AM05 gives trigonal V<sub>2</sub>C (P-3m1) (remark: doubtful) a mean Fermi velocity ⟨v<sub>F</sub>⟩ of 2.053 10⁵ m/s. HSE06 gives Li2SiO3 (Cmc21) a formation energy from the elements of -2.6 eV per atom. Experiment gives it a formation enthalpy of -1649 kJ/mol (298 K, Kubaschewski's thermochemical tables). HSE06 predicts that hexagonal Zr<sub>3</sub>In (P6<sub>3</sub>/mmc) has a lowest optical-branch frequency at the BZ center (negative for an imaginary mode) of 101.2 cm^-1. r2SCAN predicts that monoclinic EuAsO<sub>2</sub>Br (P2<sub>1</sub>/m) has a convex hull distance ΔE<sub>hull</sub> of 78 meV per atom, an atomization energy per atom of 4.43 eV per atom and a mass density of 5.45 g cm⁻³. r2SCAN gives monoclinic Ti<sub>3</sub>Pt<sub>2</sub>Ga<sub>2</sub> (C2/m) a maximum spin moment within an atomic sphere of 0.82 Bohr magnetons. HSEsol gives trigonal SnVS<sub>3</sub>Se (P3m1) a total magnetic moment per atom of 0.2 Bohr magnetons per atom. HSE06+SOC gives electrons in tetragonal K<sub>2</sub>MgCl<sub>4</sub> (I4/mmm) a largest ratio of power factor to scattering time at 300 K of 2.7 ×10¹⁰ W/(m K² s), a largest ratio of power factor to scattering time at 600 K of 7.3 ×10¹⁰ W/(m K² s) and a largest ratio of power factor to scattering time at 900 K of 13 ×10¹⁰ W/(m K² s). r²SCAN with HSE06 band edges predicts that N on O's site in Y2ZnO4 (C2/m) (site 4i at 0.25 0 0.37, in the growth that favours it most) has a defect formation enthalpy with the Fermi energy at midgap of 2.17 eV.